Calculated properties

Compound; Space group; System; Method; Result; observed
orthorhombic ScPd5Au6; Immm; -; r2SCAN meta-GGA; "per-atom electron population of the occupied Sc(3d) states 1.7; Sc 3d-band center vs. EF (occupied states) -3.31 eV; per-atom electron population of the occupied Pd(4d) states 9.4; Pd 4d-band center vs. EF (occupied states) -2.31 eV; per-atom electron population of the occupied Au(5d) states 9.7; Au 5d-band center vs. EF (occupied states) -4.46 eV"; -
orthorhombic Yb2FeSbO7; Imma; -; r2SCAN+U; "average net Bader charge per Yb atom 2.17 e; average net Bader charge per Fe atom 1.96 e; average net Bader charge per Sb atom 3.08 e; average net Bader charge per O atom -1.34 e"; -
Tm2S3; R-3c; -; r2SCAN meta-GGA; "hole effective mass in the ab plane 1.2 mₑ; c-axis hole effective mass 1.2 mₑ"; -
tetragonal MnFe2ZnC; P4/mmm; -; r2SCAN + SOC; "orbital magnetic moment of manganese with spins along [1 −1 0.97] 0.005 μ_B; orbital magnetic moment of iron with spins along [1 −1 0.97] 0.046 μ_B; m_orb(Mn) for M ∥ [110] 0.010 μ_B; m_orb(Fe) for M ∥ [110] 0.045 μ_B"; -
YbW4C4; I4/m; (101) surface; r2SCAN meta-GGA; work function 3.76 eV; -
orthorhombic Cr3Rh5; Amm2; -; r2SCAN meta-GGA; "second-order elastic constant C44 122 GPa; second-order elastic constant C55 76.7 GPa; second-order elastic constant C66 94.1 GPa"; -
orthorhombic HoScO3; Pnma; electron carriers; r2SCAN + SOC; "Seebeck coefficient (1e+18 cm⁻³ doping, 900 K) -867 uV/K; Seebeck coefficient (1e+19 cm⁻³ doping, 900 K) -669 uV/K; Seebeck coefficient (1e+20 cm⁻³ doping, 900 K) -471 uV/K; Seebeck coefficient (1e+21 cm⁻³ doping, 900 K) -274 uV/K"; -
Sc3GeSe2; Immm; -; r2SCAN meta-GGA; line resistivity at 8 nm linewidth and 300 K (square cross-section, r2SCAN) 29.8 μΩ cm; -
orthorhombic HfTe5; Cmcm; at 600 K; r2SCAN+rVV10; "cubic-to-harmonic force ratio in percent at classical thermal displacements 27; four-phonon share of heat-carrying phonon scattering in per cent 17; percentage contribution of tunneling to thermal conductivity 8"; -
orthorhombic Ca3Si5; Fdd2; -; r2SCAN meta-GGA; "real part of the dielectric constant at a wavelength of 633 nm 4.9; imaginary part of the dielectric function at 633 nm 15"; -
monoclinic Ca4Ta2O9; P21/c; calcium antisite on the tantalum site, site 4e at 0.33 0.51 0.16; r2SCAN with HSE06 band edges; "unpaired electron number in the q = +3 state 0.00; unpaired electron number in the q = +2 state 1; unpaired electron number in the q = +1 state 0.00; unpaired electron number in the q = -1 state 0.00; unpaired electron number in the q = -3 state 0.00"; -
Hg2GeSe4; I-42m; -; DD-RSH-CAM with spin-orbit coupling; calculated minimum direct energy gap less the fundamental gap with the dielectric-dependent range-separated hybrid DD-RSH-CAM 0.00 eV; -
orthorhombic ScOs3B4; Cmcm; -; r2SCAN meta-GGA; "second-order elastic constant C11 563 GPa; second-order elastic constant C12 181 GPa; second-order elastic constant C13 145 GPa; second-order elastic constant C22 574 GPa; second-order elastic constant C23 197 GPa; second-order elastic constant C33 587 GPa"; -
orthorhombic tridymite (SiO2); C2221; -; HSE06 hybrid DFT; "a-axis length 5.044 Å; length of lattice vector b 8.881 Å; c 8.355 Å; calculated density 2.133 g/cm^3; mean nearest-neighbour (NN) spacing 1.605 Å; minimum first-shell distance around Si 1.601 Å"; a = 5.034, b = 8.755, c = 8.212 Å (diffraction, on the paper's own axes), density 2.26 g/cm³ (α-tridymite, natural mineral)
Cs3GaGe2O7; C2/c; -; r2SCAN meta-GGA; "density of states effective mass for electrons 0.44 mₑ; electron effective density of states (Nc) at room temperature 7.2e+18 per cm³; gap to the next-higher conduction band 1.76 eV; effective mass of a hole (m*h) 16 mₑ; mdh* 15 mₑ; VB effective density of states at room temperature 1.4e+21 per cm³"; -
rhombohedral GaVF6; R-3; at 300 K; r2SCAN+U; "lattice thermal conductivity along the a axis 8.5 W/m-K; LTC along the b-axis 8.5 W/m-K; c-axis lattice thermal conductivity 12 W/m-K"; -